Simulation summary

DFT-r2SCAN predicts that SrLaMgZn (F-43m) has a hull distance of 107 meV atom⁻¹, a cohesive energy E_c of 2.33 eV per atom, a density of states at the Fermi level of 0.72 per eV per atom, a γ_band of 6.80 mJ/(mol K²) and a ρ of 4.29 g/cm3. DFT-r2SCAN gives In2WO6 (P42/mnm) an isochoric heat capacity C_V at T = 50 K of 27.9 J/(mol K), an isochoric heat capacity C_V at T = 100 K of 73.8 J/(mol K), an isochoric heat capacity C_V at T = 200 K of 137.7 J/(mol K), an isochoric heat capacity C_V at T = 298 K of 172.8 J/(mol K), an isochoric heat capacity C_V at T = 600 K of 207.9 J/(mol K) and an isochoric heat capacity C_V at T = 1000 K of 217.8 J/(mol K). r2SCAN+U, quasi-harmonic to first order, at constant pressure, with the electrons' part, if any predicts that triclinic Fe9O10 (P-1) has a C_p(300 K) from r2SCAN+U of 397 J/(mol K). PBEsol+DMFT predicts that tetragonal Al3FeSc4 (P4/mmm) has an electronic specific heat coefficient of 9.088 mJ/(mol K²). DFT-r2SCAN predicts that rhombohedral Ga2ZnRhSc4 (R-3m) has a hull distance of 28 meV atom⁻¹, a cohesive energy E_c of 4.28 eV per atom, a density of states at the Fermi level of 0.49 per eV per atom, a γ_band of 9.28 mJ/(mol K²) and a ρ of 5.61 g/cm3. DFT-r2SCAN predicts that rhombohedral Fe9Zr2La (R-3m) has a hull distance of 63 meV atom⁻¹, a cohesive energy E_c of 4.82 eV per atom, a density of states at the Fermi level of 0.56 per eV per atom, a γ_band of 15.8 mJ/(mol K²) and a ρ of 7.54 g/cm3. DFT-r2SCAN gives orthorhombic Sn2AuMg8 (Immm) a hull distance of 86 meV atom⁻¹, a cohesive energy E_c of 2.36 eV per atom, a density of states at the Fermi level of 0.24 per eV per atom, a γ_band of 6.3 mJ/(mol K²), a ρ of 4.34 g/cm3 and a ΔE_f with SOC of -0.221 eV per atom. PBEsol+DMFT at 600 K with a fixed double counting predicts that NaFe4Sb12 (R3) has a DMFT magnetic-ion character of the band-edge states (lesser of the two edge values, 0 if there is no gap or a broad band defines it) of 0.00 % and an electronic heat capacity coefficient by DMFT of 117 mJ/(mol K²). In experiments on NaFe4Sb12 (Im-3), the Sommerfeld coefficient is 145 mJ/(mol K²) (below 14 K, from the heat capacity, on a polycrystal). DFT-r2SCAN predicts that monoclinic RhY3Si3 (C2/m) has a hull distance of 0.0 meV atom⁻¹, a cohesive energy E_c of 5.54 eV per atom, a density of states at the Fermi level of 0.52 per eV per atom, a γ_band of 8.54 mJ/(mol K²) and a ρ of 5.32 g/cm3. DFT-r2SCAN gives orthorhombic Al2GaIr2NiZr3 (Amm2) a hull distance of 19 meV atom⁻¹, a cohesive energy E_c of 6.00 eV per atom, a density of states at the Fermi level of 0.41 per eV per atom, a γ_band of 8.64 mJ/(mol K²), a ρ of 9.25 g/cm3 and a ΔE_f with SOC of -0.893 eV per atom. r2SCAN+rVV10 predicts that orthorhombic Bi2SnAu3 (Cmcm) has a hull distance of 0.0 meV atom⁻¹, a cohesive energy E_c of 3.38 eV per atom, a density of states at the Fermi level of 0.39 per eV per atom, a γ_band of 5.52 mJ/(mol K²), a ρ of 12.81 g/cm3 and a ΔE_f with SOC of -0.027 eV per atom. PBEsol+DMFT predicts that trigonal TiNb2Ba3O9 (P-3m1) (at a pressure of 5 GPa) has an electronic specific heat coefficient of 14.06 mJ/(mol K²).